Simulation summary

[r²SCAN+rVV10] hexagonal NdGa₂ (0001) with an orthorhombic Mo₂C (101) overlayer: work of separation per unit area = 3.22 J m-2, shortest nearest-neighbour distance across the interface = 2.31 Å, Φ(film) − Φ(substrate) = -0.318 eV
[DFT (r2SCAN)] K2CaSn2S4 [C2/m], +3.6% biaxial strain in the (100) plane, other dimensions held: minimum optical phonon frequency ω_min at the Γ point (imaginary modes negative) = 45.77 cm^-1
[r²SCAN+rVV10 shifted to the HSE06 gap] Nb(O₂)F₅ [Imm2]: refractive index extrapolated to infinite wavelength = 1.53, electronic contribution to the dielectric constant = 2.34, refractive index n (λ = 589 nm) = 1.55, long-wavelength Δn = 0.010, birefringence at 589 nm = 0.012, reciprocal dispersive power = 49
[r²SCAN+rVV10] CrUSe4 [P2/m]: E_hull = 56 meV/atom, E_coh = 4.51 eV atom⁻¹, ρ = 6.45 g/cm^3, E_form (SOC) = -1.098 eV atom⁻¹
[hybrid DFT (HSE06)] Tl₂CuF₄ [I4/mmm]: magnitude of the largest Cu magnetic moment within atomic spheres = 0.81 μB
[hybrid DFT (HSE06)] Ge₂SnS₂Te [Cm]: calculated band-gap energy = 0.58 eV
[r²SCAN+rVV10] C₈H₉F₈N₄NiP [C2/c]: n(Ni 3d) per atom summed over filled states = 8.2, nickel 3d band centre (filled states only, valence band top at zero) = -1.78 eV, n(C 2p) per atom summed over filled states = 2.4, carbon 2p band centre (filled states only, valence band top at zero) = -5.38 eV, n(P 3p) per atom summed over filled states = 0.8, phosphorus 3p band centre (filled states only, valence band top at zero) = -8.07 eV
[r²SCAN+rVV10 shifted to the HSE06 gap] TlI₃ [R3̄m]: refractive index perpendicular to the c axis at 589 nm = 2.41, refractive index along the c axis at 589 nm = 4.45
[r²SCAN+U] Ca₈Mo₁₅SbO₃₂ [C2]: magnetic moment = 0.05 Bohr magnetons per atom
[hybrid DFT (HSE06)] GaAl₂In₂BAs₆ [Cm]: electron band mass = 0.11 m_e
[DFT (r2SCAN)] half-Heusler YPdBi: 11 component of the elastic stiffness tensor in Voigt notation = 139 GPa, 12 component of the elastic stiffness tensor in Voigt notation = 60.4 GPa, 44 component of the elastic stiffness tensor in Voigt notation = 44.1 GPa
[r²SCAN+rVV10] K₂SrCeSe₄ [P2/m]: Vzz at the Sr nucleus = 2.73 ×10²¹ V/m², Sr quadrupolar asymmetry parameter ηQ = 0.57, magnitude of e²qQ/h at the Sr site = 20.1 MHz, max. NQR freq. (Sr) = 3.27 MHz, Vzz at the Ce nucleus = 8.16 ×10²¹ V/m², Ce quadrupolar asymmetry parameter ηQ = 0.91
[r²SCAN+U shifted to the HSE06 gap] MgMnGa₂O₆ [R3]: refractive index perpendicular to the c axis at 589 nm = 2.17, refractive index along the c axis at 589 nm = 2.15
[r²SCAN+rVV10 shifted to the HSE06 gap] PuO₂(SeO₃) [P2₁/m]: direct absorption onset at α = 1 μm⁻¹ = 3.10 eV, calculated offset of the absorption onset above the band gap = 0.09 eV, direct absorption onset at α = 10 μm⁻¹ = 3.90 eV, linear absorption coefficient (direct transitions, 589 nm) = 0.00 per μm, ideal solar cell efficiency for a 0.5 μm thick absorber with direct absorption only = 3.4 %
[DFT (r2SCAN)] Sr₂RuGa₃ [P6₃/mmc]: spectral reflectance R(λ) at 450 nm = 50 %, spectral reflectance R(λ) at 550 nm = 54 %, spectral reflectance R(λ) at 633 nm = 56 %, spectral reflectance R(λ) at 650 nm = 56 %
[DFT (r2SCAN)] Ti₂Pt₉Ga [P4/mmm]: average volume per atom = 15.0 Å³ per atom
[DFT (r2SCAN)] Sr₂Mg₁₆Ag [R3m]: plasma energy = 3.84 eV, √⟨v_F²⟩ = 5.56 ×10⁵ m/s, ρ0λ product = 20.0 ×10⁻¹⁶ Ω m², smallest intraband plasma frequency = 3.47 eV, highest plasma frequency ωp in any direction = 4.48 eV, ρλ along the most favorable axis = 15.4 ×10⁻¹⁶ Ω m²
[DFT (r2SCAN)] La₂NiRu [P2₁/m]: spectral reflectance R(λ) at 450 nm = 58 %, spectral reflectance R(λ) at 550 nm = 61 %, spectral reflectance R(λ) at 633 nm = 62 %, spectral reflectance R(λ) at 650 nm = 62 %
[r²SCAN with HSE06 band edges] Sr₃GeO₅ [P4/ncc], N-on-O substitution, 16g (0.16, 0.58, 0.4): photoluminescence linewidth at 300 K for recombination of a conduction-band electron with the defect in charge state 0 = 0.63 eV
[r²SCAN+rVV10] Rb2YBiS4 [P2/m]: E_hull = 0.0 meV/atom, E_coh = 4.17 eV atom⁻¹, ρ = 4.48 g/cm^3, E_form (SOC) = -1.515 eV atom⁻¹
[Boltzmann equation in r²SCAN+rVV10] GeTe₂ [P2₁/c], temperature: 300: Tr(κL)/3 at 300 K from DFT (r2SCAN) and the Boltzmann transport equation = 0.56 W/m-K, lowest directional κL at 300 K (r2SCAN, phonon BTE) = 0.33 W/m-K, κph anisotropy ratio (max/min, 300 K, r2SCAN-BTE) = 2.66, ⟨Γ/ω⟩ (phonon BTE, r2SCAN, 300 K) = 2.94 %, fractional contribution of intermode tunnelling to κph at T = 300 K from the phonon Boltzmann equation in r2SCAN = 15.57 %
[DFT (r2SCAN)] Ca₆Ag₅Sn [Immm]: CIELAB lightness L* = 79, a* (CIELAB colour) = 2, b* value = 10, C*ab = 10
[hybrid DFT (HSE06)] Rb₄Cu₃Cl₁₀ [I4/mmm]: magnitude of the largest Cu magnetic moment within atomic spheres = 0.70 μB
[hybrid DFT (HSE06)] Co₂O₃F [Cmce]: magnitude of the largest Co magnetic moment within atomic spheres = 2.97 μB, magnitude of the largest O magnetic moment within atomic spheres = 0.15 μB, magnitude of the largest F magnetic moment within atomic spheres = 0.15 μB
[DFT (r2SCAN)] Rh₅CuZn₄ [P4/mmm]: Curie–Weiss θ = 142 K
[r²SCAN+rVV10 with HSE06 band edges] film of cubic CoSi (110) on monoclinic PbTi₃O₇ (100) (remark: this method failed a lab check: a barrier's change between two metals on one substrate): n-type Schottky barrier = 0.97 eV, p-type Schottky barrier = 2.32 eV
[r²SCAN with HSE06 band edges] Li₂PtH₆ [Fm3̄m], Cd-on-Li substitution, equilibrated with the crystal's decomposition phases: E_f(q = +1, EF = E_VBM) = -1.55 eV, E_f(q = 0, EF = E_VBM) = 2.31 eV
[DFT (r2SCAN)] Mg2BiPO6 [Cmcm]: average volume per atom = 12.3 Å³ per atom [lab value: Mg2BiPO6 (Pnma): volume = 12.25 Å³/atom (diffraction)]
[DFT (r2SCAN)] AuIn₂S₃Cl [R3̄m]: magnitude of e²qQ/h at the Cl site = 2.58 MHz, max. NQR freq. (Cl) = 1.29 MHz
[r²SCAN+rVV10] K₂CrU₂Se₆ [C2/m]: chromium site moment = 3.15 μB, uranium site moment = 2.29 μB
[r²SCAN+D3(BJ)] HfSiO4 [I41/amd]: average volume per atom = 10.7 Å³ per atom [lab value: volume = 10.73 Å³/atom (diffraction)]
[HSE06 + SOC] BaTe₂O₆ [Cmcm], hole carriers: thermoelectric power (TEP) at 900 K with doping of 1e+18 per cubic centimetre = 788 μV/K, thermoelectric power (TEP) at 900 K with doping of 1e+19 per cubic centimetre = 590 μV/K, thermoelectric power (TEP) at 900 K with doping of 1e+20 per cubic centimetre = 392 μV/K, thermoelectric power (TEP) at 900 K with doping of 1e+21 per cubic centimetre = 198 μV/K